According to r2SCAN, hexagonal YRhSn (space group P$\bar{6}$2m, #189) has a 11 component of the elastic stiffness tensor in Voigt notation of 181 GPa, a 12 component of the elastic stiffness tensor in Voigt notation of 79.7 GPa, a 13 component of the elastic stiffness tensor in Voigt notation of 97.8 GPa, a 33 component of the elastic stiffness tensor in Voigt notation of 134 GPa and a 44 component of the elastic stiffness tensor in Voigt notation of 54.2 GPa.

According to mBEEF, AcCuTeO6 (space group P312) (+2.4% shear strain between [11-20] and [0001]) has a maximum atom-resolved spin moment of 0.991 Bohr magnetons.

At the r2SCAN level, tetragonal cadmium(II) chloride (CdCl$_{2}$) (space group P4$_{2}$/mnm, #136) shows a calculated lowest direct bandgap of 3.132 eV. When CdCl2 (R-3m) is measured, the band gap is 6.4 eV (single crystal, near-normal-incidence reflectance).

According to r2SCAN, tetragonal CeUSbN$_{2}$ (space group I4mm, #107) has a total magnetic moment per atom of 0.00 μB per atom.

According to PBEsol, cubic TiNbMoCo (space group F$\bar{4}$3m, #216) has an a of 6.143 angstrom, a crystallographic density D$_{x}$ of 8.472 g/cm³, a mean nearest-neighbour (NN) spacing of 2.660 angstrom and a mean bond length at the Co site for 8-fold coordination of 2.660 angstrom.

According to rev-vdW-DF2, fluorite-type AuIn$_{2}$ has an atomic volume of 24.4 A^3/atom. When AuIn2 (Fm-3m) is measured, the volume is 22.91 Å³/atom (diffraction).

According to B3PW91, hexagonal silver aluminum oxide (AgAlO$_{2}$) (space group P6$_{3}$/mmc, #194) has a calculated electronic band gap of 3.20 eV. In the lab, AgAlO2 (Pna21) shows an optical gap of 2.8 eV (give or take 0.1, at an unstated temperature, by diffuse reflectance, on a powder).

According to BEEF-vdW, cubic Y$_{3}$GaO (space group Pm$\bar{3}$m, #221) has a lowest optical phonon frequency at Γ (imaginary shown as negative) of 106.6 cm-1.

At the r2SCAN level, tetragonal ScMgCu$_{4}$Sn$_{2}$ (space group P4/mmm, #123) shows a Sc 3d PDOS at E$_{F}$ (states/eV/Sc atom) of 0.73, a Cu 3d PDOS at E$_{F}$ (states/eV/Cu atom) of 0.050, a Sn 5s PDOS at E$_{F}$ (states/eV/Sn atom) of 0.022 and a Sn 5p PDOS at E$_{F}$ (states/eV/Sn atom) of 0.15.

At the r2SCAN level, amorphous 80SiO$_{2}$-12SrO-8CaO (mol%) (remark: a learned potential made the glass) shows an ε$_{s}$ of 5.93.

At the r2SCAN level, Sm4Si2O7Se3 (space group I41/amd) shows a mean Bader charge on samarium atoms of 2.11 e, a mean Bader charge on silicon atoms of 3.31 e, a mean Bader charge on oxygen atoms of -1.61 e and a mean Bader charge on selenium atoms of -1.26 e.

At the r2SCAN level, hexagonal HfRh$_{6}$As$_{4}$ (space group P$\bar{6}$m2, #187) shows a CIE L* of 75, an a* value of 1, a CIE b* of 2 and a CIE 1976 a,b chroma of 2.

At the r²SCAN+D3(BJ) level, a neutral Sr vacancy in CsSr2Nb3O10 (space group P4/mmm) (32-atom cell, from the pure elements) shows a ΔE$_{f}$ of 10.31 eV.

At the HSE06 level, monoclinic La$_{2}$YNpO$_{8}$ (space group P2/m, #10) shows a calculated smallest valence-to-conduction band separation at the same k-point of 2.14 eV, a calculated E$_{gap}$ with SO coupling of 1.72 eV and a calculated direct band gap with SOC of 1.98 eV.

At the r2SCAN level, monoclinic Sr$_{2}$PdZn$_{2}$ (space group C2/m, #12) shows an average atomic basin volume of strontium from Bader analysis of 22.1 Å³, an average atomic basin volume of palladium from Bader analysis of 29.2 Å³ and an average atomic basin volume of zinc from Bader analysis of 28.6 Å³.

At the PET-OMat-S+D3(BJ) (machine-learned potential) level, Hf2SnSe6 (space group P-31m) shows a G$_{H}$ of 21.62 GPa, a Hill Young's modulus E$_{H}$ of 54.47 GPa, a second-order elastic constant C$_{11}$ of 99.45 GPa, a second-order elastic constant C$_{12}$ of 35.11 GPa, a second-order elastic constant C$_{13}$ of 15.47 GPa and a second-order elastic constant C$_{33}$ of 44.11 GPa.

At the PBEsol level, tetragonal BeZnGe$_{2}$N$_{4}$ (space group I$\bar{4}$, #82) shows a lowest optical phonon frequency at Γ (imaginary shown as negative) of 196.9 cm-1, an average ε$_{∞}$ of 5.763, a mean long-wavelength refractive index of 2.401 and a refractive index difference n$_{e}$ − n$_{o}$ of 0.030.

At the r²SCAN with spin–orbit coupling level, monoclinic CrTi$_{2}$S$_{6}$ (space group C2/m, #12) shows a magnetocrystalline anisotropy energy per unit volume of 0.040 MJ/m³, a MCA energy of 0.043 meV per magnetic atom and a magnetic polarization J (spin only) of 0.16 T.

According to r2SCAN, the Si(100)/NiSi interface, with Ge segregated at the interface has an interface energy of 1.37 J m-2.

At the r2SCAN level, a (010) slab of AuNSr₂ (space group Cmcm) shows an electron work function of 3.74 eV.

At the r2SCAN level, Y2PS (space group R-3m) shows an optical reflectivity R at 450 nm of 23 %, an optical reflectivity R at 550 nm of 13 %, an optical reflectivity R at 633 nm of 3 % and an optical reflectivity R at 650 nm of 6 %.

According to r2SCAN, Ni5SnB (space group P4/mmm) has a real part ε$_{1}$ of the complex permittivity for 633 nm light of -2.2 and an imaginary permittivity ε″ at 633 nm of 26.

According to r²SCAN+rVV10, NiSi$_{2}$(111) on a NdPO$_{4}$(010) substrate (remark: this method failed a lab check: work of separation) has a W$_{sep}$ of 0.60 J m-2.

At the r2SCAN level, orthorhombic Zr$_{3}$FeIr$_{2}$ (space group Cmmm, #65) shows a worst-axis ρ$_{0λ}$ of 13.0 ×10⁻¹⁶ Ω m² and a transport spin polarisation of 21 %.

At the r2SCAN level, rhombohedral LiPtF$_{6}$ (space group R$\bar{3}$, #148) shows a principal component of the electric field gradient at the lithium site of -0.02 ×10²¹ V/m², a principal component of the electric field gradient at the fluorine site of 21.8 ×10²¹ V/m² and a fluorine electric field gradient (EFG) asymmetry parameter of 0.19.

According to r²SCAN+rVV10, TiAl$_{3}$(112) on an AlInN$_{2}$(010) [wurtzite (10-10)] substrate (remark: this method failed a lab check: work of separation) has a W$_{sep}$ of 2.30 J m-2.

At the r2SCAN level, trigonal Pb$_{6}$GeSi$_{5}$ (space group P3m1, #156) (on the lattice of Sn6GeSi5) shows a mean nearest-neighbour (NN) spacing of 2.525 angstrom and a mean Pb-site bond distance (CN = 4) of 2.707 angstrom.

According to r²SCAN+rVV10, monoclinic PbOsBr$_{6}$ (space group C2/c, #15) has a m$_{e}$*[010] of 4.7 m₀, an electron effective mass at 11° from the c axis of 8.3 m₀ and an electron effective mass m* along a direction tilted 11° from the reciprocal axis a* of 16 m₀.

According to r2SCAN, scheelite-type samarium(III) arsenate (at 300 K) has a Λ$_{median}$ of heat-carrying phonons of 47 nm, a median phonon group velocity (heat-carrying modes) of 3.1 km/s and a median relaxation time of heat-carrying phonons of 11 ps.

According to r2SCAN, orthorhombic ZnMnSnSe$_{4}$ (space group Imma, #74) has a volume scaling exponent of the magnetic moment of 0.17 and a K of 62.3 GPa.

According to r2SCAN, orthorhombic La$_{3}$Ni$_{2}$Cu$_{3}$ (space group Cmcm, #63) has a CIE L* of 80, an a* value of 0.00, a CIE b* of 2 and a CIE 1976 a,b chroma of 2.

According to r²SCAN with spin–orbit coupling, conduction electrons in tetragonal LiUO$_{2}$(AsO$_{4}$)·4H$_{2}$O (space group P4/n, #85) (remark: The electrons are so heavy that they may hop rather than move in bands, which the calculation assumes) has a maximum power factor divided by relaxation time at room temperature of 0.20 ×10¹⁰ W/(m K² s), a maximum power factor divided by relaxation time at 600 K of 0.36 ×10¹⁰ W/(m K² s) and a maximum power factor divided by relaxation time at 900 K of 0.42 ×10¹⁰ W/(m K² s).